Computed values

| Crystal | Symmetry | Case | expt. | Method | Remark | Calculated smallest direct gap [eV] |
|---|---|---|---|---|---|---|
| silver aluminate (AgAlO₂) | P6₃/mmc | at 2 GPa | - | HSE06@PBE | - | 4.214 |
| NaYS2 | R-3m | - | - | GW (G0W0@PBE) | - | 4.552 |
| Ge3Si | P-4m2 | -2% biaxial strain in the (100) plane | - | HSEsol | - | 0.771 |
| aluminum arsenide (AlAs) | - | under uniaxial strain of +1.6% in the [001] direction | unstrained AlAs (F-43m): smallest direct gap = 3.02 eV (at room temperature) | GW (G0W0@PBE) | - | 2.865 |
| cubic strontium fluoride | - | at 5 GPa | - | GW (G0W0@PBE) | - | 10.66 |
| Al₂GaP₃ | I4̄m2 | under uniaxial strain of +1.6% in the [001] direction | - | GW (G0W0@PBE) | doubtful: the k-mesh, or the interpolation on it, may be too coarse | 2.686 |
| B3 zinc oxide | - | under uniaxial strain of -1.2% in the [110] direction | unstrained ZnO (zinc blende, F-43m): band gap = 3.27 eV | DFT-PBEsol | - | 0.594 |
| ordered MoSe₁.₂₅Te₀.₇₅ | Pm | - | - | PBE+D3(BJ) | - | 0.852 |
| B₂NAs | P4̄m2 | -1% (100) biaxial strain | - | DFT (r2SCAN) | doubtful: the gap is so narrow that the bands may be crossed or inverted | 0.032 |
| ordered W₀.₅Mo₀.₅S₂ | Pmmn | 2D form, 2-layer | bulk W0.5Mo0.5S2 (alloy, P63/mmc): smallest direct gap = 1.92 eV (80 K, reflectance) | PBE+D3(BJ) | - | 1.654 |
| delafossite silver indium oxide | R3̄m | at 10 GPa | AgInO2 (3-layer polytype, R-3m) at ambient pressure: smallest direct gap = 3.0 eV (powder, diffuse reflectance) | HSE06@PBE | - | 2.772 |
| wurtzite aluminum antimonide | - | -2.25% strain along [0001], no Poisson relaxation | unstrained AlSb (zincblende, F-43m): smallest direct gap = 2.22 eV (298 K, electroreflectance) | GW (G0W0@PBE) | - | 1.410 |
| silicon (Si) | - | at 2 GPa | Si (Fd-3m) at ambient pressure: smallest direct gap = 3.48 eV | PBE0@PBE | - | 3.924 |
| Sn2F3I | Cmcm | +0.5% uniaxial strain along [100] | - | DFT (LDA) | - | 2.350 |
| fluorite-type strontium chloride | Fm3̄m | - | band gap = 7.5 eV | GW (G0W0@LDA) | doubtful: the step to a band edge, which was taken from another method's bands, may not hold here | 8.087 |
| CuPt-ordered In₀.₅Al₀.₅P | R3m | - | In0.5Al0.5P (alloy, F-43m): smallest direct gap = 2.69 eV (film, 5 K) | GW (G0W0@PBE) | - | 2.377 |